Calculated properties

Formula, Space group, System, experimental value, Method, Result
KSnAs, P63mc, -, -, PET-OMAD-S (machine-learned potential), S_298.15 129.60 J/(mol K)
L12 ScRh₃, -, -, -, PET-OMAD-S (machine-learned potential), directionally averaged linear coefficient of thermal expansion (CTE) at 300 K 9.844 ×10⁻⁶ K⁻¹; Grüneisen constant γ at 300 K 2.070; Cp(300 K) 96.00 J/(mol K); S_298.15 131.24 J/(mol K)
V3RuP4, Cmce, -, -, "PBEsol, quasi-harmonic to first order, at constant pressure", PBEsol specific heat at constant pressure at 300 K 175.2 J/(mol K)
MgO, Fm3̄m, under an applied pressure of 3 GPa, "MgO (Fm-3m) at ambient pressure: linear thermal expansion coefficient = 11.2 10⁻⁶/K (powder, 300 K, X-ray diffraction); MgO (NaCl structure, Fm-3m) at ambient pressure: Grüneisen parameter = 1.54 (thermodynamic); MgO (periclase, Fm-3m) at ambient pressure: heat capacity = 37.15 J/(mol K) (298 K), standard entropy = 26.94 J/(mol K) (298 K)", PBEsol, directionally averaged linear coefficient of thermal expansion (CTE) at 300 K 9.876 ×10⁻⁶ K⁻¹; Grüneisen constant γ at 300 K 1.516; Cp(300 K) 37.30 J/(mol K); S_298.15 26.88 J/(mol K)